First-principles data

| crystal | space group | case | functional | remark | result | experiment |
|---|---|---|---|---|---|---|
| La2Ag4Al5 | Fmmm | - | r2SCAN meta-GGA | - | energy above the convex hull 76 meV atom⁻¹; energy of cohesion 3.73 eV/atom; density of states at the Fermi level 0.35 per eV per atom; bare Sommerfeld coefficient 9.0 mJ/(mol K²); crystallographic density Dx 6.04 g/cm3 | - |
| MnGa4 | Im-3m | +2% biaxial strain in the (110) plane, other dimensions held | PBEsol+DMFT | not the ground state | electronic heat capacity coefficient 18.980 mJ/(mol K²) | MnGa4 (Im-3m): Sommerfeld coefficient = 9.15 mJ/(mol K²) (at low temperatures, by relaxation calorimetry, on several crystals glued together) |
| Mg2Pd4AuBi | R-3m | - | r2SCAN meta-GGA | - | energy above the convex hull 62 meV atom⁻¹; energy of cohesion 3.66 eV/atom; density of states at the Fermi level 0.35 per eV per atom; bare Sommerfeld coefficient 6.64 mJ/(mol K²); crystallographic density Dx 10.71 g/cm3; formation energy with SOC -0.448 eV/atom | - |
| CaB4 | P4/mbm | - | r2SCAN meta-GGA | - | energy above the convex hull 0.0 meV atom⁻¹; energy of cohesion 5.84 eV/atom; density of states at the Fermi level 0.13 per eV per atom; bare Sommerfeld coefficient 1.55 mJ/(mol K²); crystallographic density Dx 2.65 g/cm3 | - |
| Sr3Al2TiO9 | P-3m1 | - | r2SCAN meta-GGA | - | heat capacity at constant volume (50 K) 38 J/(mol K); heat capacity at constant volume (100 K) 122 J/(mol K); heat capacity at constant volume (200 K) 242 J/(mol K); heat capacity at constant volume (298 K) 298 J/(mol K); heat capacity at constant volume (600 K) 352 J/(mol K); heat capacity at constant volume (1000 K) 366 J/(mol K) | - |
| Ac2TeSe | R-3m | - | r²SCAN+rVV10, harmonic, at constant volume | - | lattice specific heat at 298 K in the harmonic approximation (r2SCAN) 97.6 J/(mol K) | - |
| La2Zn15Al2 | R-3m | - | r2SCAN meta-GGA | - | energy above the convex hull 15 meV atom⁻¹; energy of cohesion 2.26 eV/atom; density of states at the Fermi level 0.20 per eV per atom; bare Sommerfeld coefficient 8.7 mJ/(mol K²); crystallographic density Dx 6.99 g/cm3 | - |
| CrAl2 | Pnma | - | r2SCAN meta-GGA | - | energy above the convex hull 65 meV atom⁻¹; energy of cohesion 3.70 eV/atom; density of states at the Fermi level 0.43 per eV per atom; bare Sommerfeld coefficient 3.03 mJ/(mol K²); crystallographic density Dx 3.97 g/cm3 | - |
| La2MgZn3Ga4 | P-4m2 | - | r2SCAN meta-GGA | - | energy above the convex hull 23 meV atom⁻¹; energy of cohesion 3.08 eV/atom; density of states at the Fermi level 0.31 per eV per atom; bare Sommerfeld coefficient 7.2 mJ/(mol K²); crystallographic density Dx 6.37 g/cm3 | - |
| Ca5As2 | P-1 | - | r²SCAN+rVV10 | - | energy above the convex hull 73 meV atom⁻¹; energy of cohesion 3.39 eV/atom; density of states at the Fermi level 0.11 per eV per atom; bare Sommerfeld coefficient 1.89 mJ/(mol K²); crystallographic density Dx 2.75 g/cm3 | - |
| YSc3Hf | P-1 | - | r2SCAN meta-GGA | - | energy above the convex hull 72 meV atom⁻¹; energy of cohesion 4.44 eV/atom; density of states at the Fermi level 0.96 per eV per atom; bare Sommerfeld coefficient 11.35 mJ/(mol K²); crystallographic density Dx 5.20 g/cm3; formation energy with SOC 0.069 eV/atom | - |
| YRh2Sn | I4/mmm | (100) surface, 4.5 Å film | PBEsol+DMFT | - | electronic heat capacity coefficient 3.956 mJ/(mol K²) | - |
| WMo14Cr | P4/mmm | - | r2SCAN meta-GGA | - | energy above the convex hull 39 meV atom⁻¹; energy of cohesion 5.60 eV/atom; density of states at the Fermi level 0.50 per eV per atom; bare Sommerfeld coefficient 19.0 mJ/(mol K²); crystallographic density Dx 10.61 g/cm3; formation energy with SOC 0.039 eV/atom | - |
| MnAm2SbO7 | Imma | - | r²SCAN+U | - | energy above the convex hull 16 meV atom⁻¹; density of states at the Fermi level 0.39 per eV per atom; bare Sommerfeld coefficient 10.0 mJ/(mol K²); crystallographic density Dx 9.08 g/cm3; formation energy with SOC -2.621 eV/atom | - |
| ScCoZn | P-62m | - | r2SCAN meta-GGA | - | energy above the convex hull 142 meV atom⁻¹; energy of cohesion 3.61 eV/atom; density of states at the Fermi level 0.78 per eV per atom; bare Sommerfeld coefficient 5.52 mJ/(mol K²); crystallographic density Dx 6.10 g/cm3 | - |
| CaMnB4 | Pbam | - | r²SCAN, harmonic | - | upper-to-lower edge frequency ratio of the lowest phonon band gap (r2SCAN, 1 if no gap) 1.04; ZPVE (r²SCAN) 92.2 meV atom⁻¹; vibrational contribution to the entropy at 298 K using the r²SCAN functional 68.4 J/(mol K) | - |
| BaNiGa2 | R-3m | - | r2SCAN meta-GGA | - | energy above the convex hull 60 meV atom⁻¹; energy of cohesion 3.52 eV/atom; density of states at the Fermi level 0.76 per eV per atom; bare Sommerfeld coefficient 7.20 mJ/(mol K²); crystallographic density Dx 6.15 g/cm3 | - |
| Zr5Sn3S | P6_3/mcm | - | r2SCAN meta-GGA | - | energy above the convex hull 0.0 meV atom⁻¹; energy of cohesion 5.56 eV/atom; density of states at the Fermi level 0.40 per eV per atom; bare Sommerfeld coefficient 8.55 mJ/(mol K²); crystallographic density Dx 7.38 g/cm3; formation energy with SOC -0.986 eV/atom | - |
| HfZr2Ti2N5 | Immm | - | PBEsol+DMFT | - | electronic heat capacity coefficient 10.42 mJ/(mol K²) | - |
| CoAu2CuGe2 | C2/m | using the CoAu2CuSn2 cell parameters | PBEsol+DMFT | - | electronic heat capacity coefficient 21.282 mJ/(mol K²) | - |
| Au5AlSn2 | C2/m | - | r2SCAN meta-GGA | - | energy above the convex hull 115 meV atom⁻¹; energy of cohesion 3.48 eV/atom; density of states at the Fermi level 0.32 per eV per atom; bare Sommerfeld coefficient 6.00 mJ/(mol K²); crystallographic density Dx 12.68 g/cm3; formation energy with SOC -0.081 eV/atom | - |
| CuNiF5 | P-1 | - | r²SCAN+U | - | energy above the convex hull 76 meV atom⁻¹; density of states at the Fermi level 0.16 per eV per atom; bare Sommerfeld coefficient 2.59 mJ/(mol K²); crystallographic density Dx 4.39 g/cm3 | - |
| RuCuP | Pmn2_1 | - | r2SCAN meta-GGA | - | energy above the convex hull 44 meV atom⁻¹; energy of cohesion 4.90 eV/atom; density of states at the Fermi level 0.21 per eV per atom; bare Sommerfeld coefficient 1.44 mJ/(mol K²); crystallographic density Dx 7.75 g/cm3 | - |
| Gd3AlO | Pm-3m | - | r2SCAN meta-GGA | - | heat capacity at constant volume (50 K) 44.0 J/(mol K); heat capacity at constant volume (100 K) 79.5 J/(mol K); heat capacity at constant volume (200 K) 106.5 J/(mol K); heat capacity at constant volume (298 K) 115.5 J/(mol K); heat capacity at constant volume (600 K) 122.0 J/(mol K); heat capacity at constant volume (1000 K) 124.0 J/(mol K) | - |